Measurements on BiCoO3 (P4mm) find a Néel temperature of 470 K (C-type). According to r2SCAN+U+rVV10 fit to orders, Monte Carlo, tetragonal bismuth cobaltate has an antiferromagnetic ordering temperature T_N by total-energy mapping of 381 K.

At the HSE level, Cs₃RbPb₄ (Pmn2₁, #31) shows a theoretical E_gap of 0.93 eV.

In experiments on CaS (Fm-3m) at ambient pressure, the volume is 23.03 Å³/atom (diffraction). According to DFT-LDA, B1 calcium monosulfide (at 1 GPa) has a cell volume per atom of 21.6 A^3/atom.

At the r2SCAN+rVV10 level, Al₂TiSnO₆ (P3̄, #147) shows a cell volume per atom of 11.7 A^3/atom.

According to r²SCAN, LiNiSb (F-43m) has a ΔEf of -0.36 eV atom⁻¹.

According to PBEsol+DMFT at 1200 K, rhombohedral cobalt zirconium hexafluoride (double counting: following, kelvin: 1200) has a spectral weight on magnetic ions normalised to the total at the poorer edge of the DMFT energy gap, assigned 0 if there is no gap or a broad band sets it of 1 %.

At the rev-vdW-DF2 level, Ba₂YNbO₆ (barium yttrium niobate) (Fm3̄m, #225) (+2% biaxial strain in the (111) plane) shows an energy difference ΔE with respect to the unstrained lattice of 9.834 meV per atom and a mean in-plane normal stress in the tension-positive convention of 5.016 GPa.

At the r²SCAN level, Zr₂VRe₃ (P6₃/mmc, #194) shows a bulk modulus of 239 GPa.

At the PET-OMat-S (machine-learned potential) level, TaRhRu₂ (P4/mmm, #123) shows a lowest zone-centre optic mode frequency (negative when imaginary) of 118.0 1/cm.

At the r2SCAN+rVV10 level, MoOI₃ (P4₂/mnm, #136) shows a cell volume per atom of 29.1 A^3/atom.

At the r2SCAN+rVV10 level, hexagonal antiperovskite Ba₃SbN shows a theoretical smallest direct gap of 1.05 eV.

At the DD-r2SCANH with spin-orbit coupling level, Y₂ScO₃Br₃ (C2/m, #12) shows a theoretical E_gap of 6.37 eV.